Calculated properties

1. BiF3 in Pnma, electrons: HSE06 with spin–orbit coupling 900 K Seebeck coefficient when doped to 1e+18 carriers per cubic centimeter -803 μV K⁻¹, 900 K Seebeck coefficient when doped to 1e+19 carriers per cubic centimeter -605 μV K⁻¹, 900 K Seebeck coefficient when doped to 1e+20 carriers per cubic centimeter -406 μV K⁻¹, 900 K Seebeck coefficient when doped to 1e+21 carriers per cubic centimeter -210 μV K⁻¹
2. defect chalcopyrite cadmium gallium telluride in I-4, No. 82, at 600 K: r2SCAN+rVV10 cubic force at classical thermal amplitudes (% of harmonic) 27, percentage contribution of four-phonon processes to the scattering of heat-carrying phonons 18, percentage of κ_lat carried by phonon coherences 4
3. Sr6GaSi2 (strontium gallium silicide) in Immm, No. 71: r2SCAN meta-GGA ħω_p 1.90 eV, r.m.s. Fermi speed 2.73 ×10⁵ m/s, ρ0λ product 51.8 ×10⁻¹⁶ Ω m², minimum plasma frequency 0.79 eV, plasma frequency along the direction where it is highest 2.62 eV, resistivity–mean free path product along the best axis 37.0 ×10⁻¹⁶ Ω m²
4. Sr3Mg2Cu2As4 (strontium magnesium copper arsenide) in P-3m1, No. 164, copper antisite on the magnesium site: r2SCAN with HSE06 band edges (0/−1) CTL above the VBM 0.02 eV, (0/−1) CTL below the CBM 0.98 eV
5. CuInSeS in Cc, No. 9, at 300 K: r2SCAN meta-GGA phonon frequency below which 50% of the heat is carried for a grain size of 100 nm 42 cm^-1, phonon frequency below which 90% of the heat is carried for a grain size of 100 nm 78 cm^-1
6. Te2O3F2 in P-1, interstitial H: r2SCAN+rVV10 with HSE06 band edges (+1/0) CTL above the VBM 3.35 eV, (+1/0) CTL below the CBM 1.31 eV
7. Pd9InBi2 in P4/mmm: r2SCAN meta-GGA atomic volume 16.8 A^3/atom
8. ordered Ga0.8Al0.2N in I-4m2, No. 119, at 2 GPa: r2SCAN meta-GGA calculated minimum direct energy gap 2.618 eV; vs experimental value: Ga0.8Al0.2N (alloy, P63mc): band gap = 3.81 eV (film, photoluminescence peak)
9. Y2Pd in I4/mmm: r2SCAN meta-GGA Y 4d projected DOS at the Fermi level (states/eV per Y atom) 0.70, Pd 4d projected DOS at the Fermi level (states/eV per Pd atom) 0.15
10. Tl2CdF4 in I4/mmm: HSEsol electron effective mass 0.51 m₀
11. TlRhPaS3 (thallium rhodium protactinium sulfide) in Cmcm, No. 63: r2SCAN meta-GGA atomic volume 23.2 A^3/atom
12. intermetallic Y2Ni5Zn5 in Pmmm, No. 47: r2SCAN meta-GGA bandwidth of hyperbolic dispersion 0.00 eV, interband ε2 averaged over 800–2500 nm 38
13. silica in Ia-3d, No. 230: r2SCAN with spin–orbit coupling VB spin splitting 0.00 meV, linear spin-splitting coefficient for holes 0.00 eV Å, spin-orbit-induced spin splitting in the conduction band 0.00 meV, coefficient α of the linear-in-k spin splitting in the conduction band 0.00 eV Å
14. lithium aluminum telluride in P-4m2, No. 115, face: (0 0 1): r2SCAN+rVV10 weighted surface energy of the Wulff shape 0.46 J m-2, area fraction of the dominant facet family in the Wulff shape 49 %, flatness of the equilibrium crystal habit 1.04, elongation of the equilibrium morphology 1, particle sphericity from the Wulff construction 0.92, E_f of a 5 nm nanoparticle -0.696 eV per atom
15. intermetallic Ta2V3Cr in R-3m, No. 166: r2SCAN meta-GGA lowest zone-center optical phonon frequency (negative if imaginary) 164.9 cm^-1
16. Tl2Co3Br8 (thallium cobalt bromide) in C2/m, No. 12: r2SCAN+U+rVV10 electron effective mass for density of states calculations 12 m₀, effective density of states in the conduction band at 300 K 1.1e+21 per cm³, energy separation to the next conduction band of the same spin 0.00 eV, effective mass of holes 1.6 m₀, hole DOS effective mass 2.2 m₀, effective DOS Nv (T = 300 K) 8.5e+19 per cm³
17. intermetallic AuIn2 in Fm-3m, No. 225, titanium at the indium position, 1 in 16: DFT (PBEsol) DOS within ~0.4 eV of EF 0.413 states/eV per atom
18. fluorite ceria, +0.75% uniaxial strain along [001]: revTPSS calculated energy band gap 1.97 eV; vs experimental value: unstrained CeO2 (Fm-3m): optical gap = 3.25 eV (from O 2p to Ce 4f states, at an unstated temperature, by diffuse reflectance)
19. La4SnSb2Te in I-4m2: r2SCAN+rVV10 D(EF) 0.16 per eV per atom
20. intermetallic BaIn3 in P63/mmc, No. 194: r2SCAN meta-GGA bulk elastic modulus 30 GPa
21. CdBe4Te5 (cadmium beryllium telluride) in I-4m2, No. 119, at 600 K: r2SCAN+rVV10 phonon frequency below which 50% of the heat is carried 67 cm^-1, phonon frequency below which 90% of the heat is carried 115 cm^-1
22. La5O4(TeO3)2Cl3 in C2/m, No. 12: r2SCAN meta-GGA ΔE_hull 0.0 meV/atom, E_coh 5.74 eV per atom, crystal density 5.24 g/cm³, formation energy with SOC -2.906 eV per atom
23. intermetallic SrCa2Rh in Cmcm, No. 63: r2SCAN meta-GGA Rh 4d orbital occupancy per atom 9.1, normalized first moment of the occupied Rh 4d projected density of states about EF -1.68 eV
24. CsEuSiS4 in P212121, neutral Cs vacancy, Cs-rich: r2SCAN+rVV10 E_form 4.66 eV
25. CuMgO2 (copper magnesium oxide) in Cmmm, No. 65: r2SCAN+U D(EF) 0.23 per eV per atom
26. Cu3O2F2 in P21/c, No. 14, at 300 K: r2SCAN meta-GGA grain-interior phonon thermal conductivity parallel to a at 100 nm grain size 3.4 W/(m K), grain-interior phonon thermal conductivity parallel to b at 100 nm grain size 2.7 W/(m K), lattice thermal conductivity along the c axis within a single 100 nm grain 2.4 W/(m K)
27. BaGe4O9 in P321: r2SCAN meta-GGA phonon mean-free-path at a normalised accumulated thermal conductivity of 0.5 at 300 K (Peierls–Boltzmann equation, r²SCAN) 27.2 nm, r2SCAN BTE 4ph share of heat-carrying phonon scattering at T = 300 K 7.5 %
28. Lu5Ge3 in P63/mcm: revPBE enthalpy of formation -0.75 eV per atom; vs experimental value: formation enthalpy = -744.8 kJ/mol (298.15 K)
29. intermetallic TiFeZn4 in F-43m, No. 216: r2SCAN meta-GGA wavelength of the dip in R(λ) 410 nm, reflectivity at the dip 39 %
30. Hf2Pd/H-terminated diamond(001): r2SCAN meta-GGA interfacial energy 1.48 J m-2
31. Hf5Al3N (hafnium aluminum nitride) in P63/mcm, No. 193: Meep, on r2SCAN extinction ratio of the wire grid at 365 nm 26.7 dB, transmission of the wire grid at 365 nm 65 %
32. C-type scandium oxide, fluorine at the oxygen position, in the growth that favours it most: r2SCAN with HSE06 band edges formation energy at the VBM for charge state +1 -4.42 eV, formation energy at the VBM for charge state -1 6.17 eV